Calculated properties

[HSE06] R-Nb2O5 (C2/m), +2% uniaxial strain along [010]: computed band gap = 3.65 eV [lab value: unstrained Nb2O5 (phase not stated): band gap 3.4 eV (approximate)]
[HSE06] C13H12N4O (No. 4): computed band gap = 4.54 eV
[PBE0] SrSi7N10 (No. 7): computed band gap = 6.08 eV
[HSEsol] ordered Sn2.5Ge0.5Si2C (No. 8), +2% biaxial strain parallel to (001), zero out-of-plane strain: computed band gap = 0.00 eV
[HSE06] BePH3 (No. 5): computed band gap = 4.12 eV
[HSE06] Sr3ZnO4 (No. 65): computed band gap = 3.51 eV
[HSE06] K3Nd(PO4)2 (No. 11) (remark: 4f levels left out): computed band gap = 6.71 eV
[DD-RSH-CAM with spin-orbit coupling] ordered CuGaSe1.5S0.5 (No. 5): computed band gap = 2.08 eV [lab value: CuGaSe1.5S0.5 (alloy, I-42d): optical gap 1.67 eV (absorption)]
[r2SCAN] Na13Nb4O17 (No. 2): computed band gap = 1.40 eV
[HSEsol] RuRhAl2 (Fm-3m), (110) surface, 8.4 Å film: computed band gap = 0.00 eV
[PBEsol+DMFT] K2NiBr4 (No. 139): computed band gap = 3.64 eV
[DD-RSH-CAM] NaSnP (No. 160): computed band gap = 0.93 eV [lab value: NaSnP (P63mc): optical gap 0.95 eV (from a Tauc plot for an indirect gap, at an unstated temperature, by diffuse reflectance)]
[DD-RSH-CAM with spin-orbit coupling] Zn2GeS4 (No. 82): computed band gap = 3.63 eV
[EV93] ScSnCl5 (No. 71): computed band gap = 2.42 eV
[LDA] CsHg2GaSe4 (010) (No. 23), 12.4 Å thick film: computed band gap = 1.70 eV
[WC] BaPbTe2 (No. 166), at the lattice parameters of SrPbTe2: computed band gap = 1.51 eV
[HSE06] Ca2Mg4Zn, film, in (0001) orientation,, approximately 15 Å thick, indexed in the ordered unit cell, with Li on the outermost Mg sites: computed band gap = 0.00 eV
[HISS] COTe (No. 160): computed band gap = 4.26 eV
[DD-r²SCANH with spin-orbit coupling] monoclinic tungsten trioxide (No. 14), geometry optimized with r2SCAN: computed band gap = 3.36 eV [lab value: band gap 2.8 eV (monoclinic)]
[DD-r²SCANH] Mg3Be2Se2Te3 (No. 44): computed band gap = 3.39 eV
[HSE06] ZnV0.75Al1.25O4 (No. 141), disordered solid solution: computed band gap = 2.83 eV
[r²SCAN+rVV10] Cs2CuPuBr6 (No. 12): computed band gap = 0.98 eV
[HSEsol] PdCo8 (No. 139), (001) biaxial strain, ε = +3%: computed band gap = 0.00 eV
[HSE06] beryllium (No. 194), shear strain of +3.6% between the [0001] and [11-20] directions: computed band gap = 0.00 eV [lab value: unstrained Be (P63/mmc): band gap 0 eV (a metal, no gap)]
[r2SCAN] ordered Sn0.1Ge0.3Si0.6 (No. 160), (0001) biaxial strain, ε = -1.2% (remark: doubtful: the gap is so narrow that the bands may be crossed or inverted): computed band gap = 0.14 eV
[r2SCAN] ordered BeZn1.5Cd0.5SeTe2 (No. 5), [100] axis strained uniaxially by -1%: computed band gap = 1.77 eV
[r2SCAN] Zr2NiSi3 (No. 69): computed band gap = 0.00 eV
[HSE06] Ta2WSnS8 (No. 156), at the lattice parameters of Ta2WSnSe8: computed band gap = 0.00 eV
[HSE06] CeCoCr2O8 (Cm): computed band gap = 1.82 eV
[HSE06] Sr3ZnTaNbO9 (No. 156): computed band gap = 4.67 eV
[HSE06] EuI2·2H2O (No. 15): computed band gap = 3.54 eV
[PBEsol+SOC] ReNiPdSe6 (No. 149): computed band gap = 0.00 eV